crystal & symmetry & case & functional & remark & result & expt. \\
\hline
BaMg2(BO3)2(0 1 0) surface & P-1 & O termination above O and MgB, from the bulk band edges & HSE06 hybrid DFT & - & E_vac − E_VBM 6.86 eV & - \\
RuRh3 & Cmmm & - & HSE06 hybrid DFT & - & frequency of the lowest Γ-point optical mode (negative values denote imaginary frequencies) 127.0 1/cm & - \\
PdAg4Au7 & P-1 & - & r2SCAN meta-GGA & - & stiffness coefficient c11 186 GPa; stiffness coefficient c12 120 GPa; stiffness coefficient c13 111 GPa; stiffness coefficient c22 181 GPa; stiffness coefficient c23 110 GPa; stiffness coefficient c33 198 GPa & - \\
AgCuZnPbSe4 & I-4 & - & TASK & - & density of states within about 0.2 eV of the Fermi energy 0.250 states/eV per atom & - \\
melt-quenched amorphous Zr33.33O66.67 (at.%) & - & phosphorus-for-zirconium substitution, averaged over sites & HSE06 hybrid DFT & this method failed its lab check; a learned potential made the glass & transition level ε(0/1+) measured from the VBM 4.58 eV; transition level ε(0/1+) measured down from the CBM 0.63 eV; transition level ε(1-/0) measured from the VBM 3.03 eV; transition level ε(1-/0) measured down from the CBM 2.17 eV; transition level ε(1-/1+) measured from the VBM 3.81 eV; transition level ε(1-/1+) measured down from the CBM 1.40 eV & - \\
CaSnO3 & Pnma & - & r2SCAN meta-GGA & - & O a-axis RMS displacement at 298 K 0.080 Å; rms displacement of O along the b axis at 298 K 0.084 Å; rms displacement of O along c at 298 K 0.080 Å & - \\
half-Heusler MnCuSb & - & - & DFT (PBEsol) & - & spin-resolved plasma frequency ω_p (each spin) 1.5 eV; single-spin density of states at the Fermi energy 0.17 per eV per atom; λ_ep in each spin channel 0.25; transport e-ph coupling strength for each spin direction 0.30 & - \\
Sr5As2OS(1 1 0) surface & P4/mmm & a half-occupied layer of Sr termination above Sr3As2OS, from the bulk band edges & HSE06 hybrid DFT & - & surface electron affinity χ 0.72 eV & - \\
HfVBr6 & P-31m & T = 300 K & r2SCAN+U+rVV10 & - & median speed of heat-carrying phonons along the lowest-κ direction 0.80 km/s; κ-weighted median phonon lifetime for transport along the least conductive direction 11 ps & - \\
X1-Er2SiO5 & - & T = 300 K & r2SCAN meta-GGA & - & phononic part of the thermal conductivity 2.8 W/m-K; lattice thermal conductivity κ_pure of isotopically pure material 2.8 W/m-K; phonon thermal conductivity for a grain size of 100 nm 2.2 W/m-K; thermal diffusivity of the lattice 1.1 mm²/s; C_V 2.47 MJ/(m³ K); anharmonic phonon linewidth as a percentage of phonon frequency (weighted by heat capacity) 2.4 & Er2SiO5 (C2/c): thermal conductivity = 2.7 W/(m K) (polycrystal, 295 K, approximate measured value quoted from Tian 2016) \\
InAgSn8 & C222 & - & MACE-MPA-0 (machine-learned potential) & - & cell volume per atom 27.6 Å³ per atom & - \\
SrZn5 & F-43m & - & DFT (PBEsol) & doubtful & density of states within about 0.2 eV of the Fermi energy 0.445 states/eV per atom & - \\
Ca2SnO4 & Pbam & aluminum-for-tin substitution & r2SCAN with HSE06 band edges & - & zero-phonon line energy E_ZPL for capture of an electron by the defect with charge 0 3.28 eV; average phonon energy for electron capture in charge state 0 58 meV & - \\
GeBiTe2Se & C2 & - & HSE06+D3(BJ) & - & calculated band gap 0.43 eV & - \\
Pd7Se4(1 0 0) surface & P2_12_12 & Pd termination above Se & r2SCAN meta-GGA & - & average surface stress (f_xx + f_yy)/2 (positive in tension) 0.7 N/m & - \\
CsRb2AgF4 & Imm2 & - & DFT-LDA & - & cell volume per atom 19.8 Å³ per atom & - \\
ScInTe3 & Cmc2_1 & - & r2SCAN+rVV10 & - & E_exf per unit area 16.5 meV Å⁻² & - \\
Mg2InPN4 & Pmn2_1 & lithium-for-magnesium substitution, chemical potentials set by the host's decomposition products & r2SCAN with HSE06 band edges & further charges may be stable & defect formation energy at the valence band maximum (q = +1) 2.39 eV; defect formation energy at the valence band maximum (q = 0) 1.67 eV; defect formation energy at the valence band maximum (q = -1) 2.61 eV & - \\
CuNb4Se8 & C2/m & - & r2SCAN+rVV10 & - & cell volume per atom 20.6 Å³ per atom & - \\
delafossite AgNiO2(01-12) surface & R-3m & O termination above AgNi & r2SCAN meta-GGA & - & outward displacement of the outermost O atoms relative to the slab centre -0.07 Å & - \\
Bi2GeO5 & Cmc2_1 & native germanium interstitial, Δμ at the growth limit of lowest defect ΔH_f & r2SCAN with HSE06 band edges & further charges may be stable & defect formation energy at the valence band maximum (q = +4) -5.61 eV; defect formation energy at the valence band maximum (q = +3) -3.24 eV; defect formation energy at the valence band maximum (q = 0) 4.49 eV & - \\
ZrNb3(PO4)6(10-14) surface & R3 & Nb2O4 termination above O, from the bulk band edges & r2SCAN meta-GGA & - & E_vac − E_VBM 5.27 eV & - \\
Sc7SiS5 & Cmcm & - & r2SCAN meta-GGA & - & colour parameter L* 71; a* value 7; CIELAB b* 13; CIELAB chroma C* 15 & - \\
AlB2-type HfB2 & - & +1.5% axial strain in the [11-20] direction & HSE06 hybrid DFT & - & frequency of the lowest Γ-point optical mode (negative values denote imaginary frequencies) 444.8 1/cm & - \\